| Formula | Symmetry | Case | Functional | Remark | Result | experiment |
|---|---|---|---|---|---|---|
| monoclinic Sc4CoSb | C2/c, No. 15 | - | PET-OMat-S+D3(BJ) (machine-learned potential) | - | bulk elastic modulus 69 GPa | - |
| monoclinic Tl3Nd2ErSe6 | C2/m, No. 12 | - | r²SCAN+rVV10 | - | mean atomic volume 29.6 A^3/atom | - |
| rhombohedral Mg5SeS4 | R-3m, No. 166 | - | r²SCAN | - | electron effective mass m* 0.35 m0 | - |
| trigonal MnCo2Ga3 | P-3m1, No. 164 | v_Mn^{0} center, Mn-rich conditions | r²SCAN | - | formation energy E_f -0.17 eV | - |
| monoclinic Na2AuSb2 | C2/m, No. 12 | - | r²SCAN+rVV10 | - | reflectance at 450 nm 43 %; reflectance at 550 nm 39 %; reflectance at 633 nm 38 %; reflectance at 650 nm 37 % | - |
| amorphous InGaZnO4 | - | Tl on Ga's site, mean over sites | HSE06 | this method failed its lab check; a learned potential made the glass | (+/0) donor level above the valence band 0.46 eV; (+/0) donor level below the conduction band 2.23 eV | - |
| orthorhombic TlH2AsO4 | Fdd2, No. 43 | - | r²SCAN | - | electron m* (∥ c) 0.84 m0; a-axis electron effective mass 1.4 m0; electron effective mass m_e* along the b direction 1.8 m0 | - |
| orthorhombic Y4C5 | Pbam, No. 55 | La_Y center (5-fold site), substitution level 1/16 | r²SCAN | doubtful: the cells may differ in a second way, such as a distortion that only some of them made, so their differences needn't come from the stated change | doped-site bond distance d_avg, averaged over the 5 nearest neighbours 2.656 Å | - |
| Cu2Sb-type MnAlGe | P4/nmm | - | r²SCAN | - | maximum on-site magnetic moment 2.56 μ_B; volume magnetization μ_0M 0.62 T; modulus of the electron spin polarization P(E_F) 45 %; lowest energy among non-FM spin configurations, referenced to FM 24.3 meV per magnetic atom | ordered moment = 1.4 μB (powder, for Mn, neutron diffraction), saturation magnetisation = 0.36 T |
| monoclinic Ca2Si3O8 | C2/m, No. 12 | (001) plane strained biaxially by -1% | PBEsol | - | median energy of optical transitions 11.90 eV; strain energy 1.794 meV per atom; mean biaxial stress (tension positive) -2.498 GPa | - |
| hexagonal Pd2Si | - | ε_[11-20] = -1.5%, uniaxial | r²SCAN | - | N(E) within ~0.2 eV of E_F 0.205 states/eV per atom; strain energy 0.917 meV per atom; σ_uniaxial (tensile > 0) -1.568 GPa | - |
| tetragonal SrCaCu2F8 | I-4, No. 82 | - | r²SCAN+U | - | energy above the hull (EAH) 75 meV per atom; ρ 4.15 g/cm^3 | - |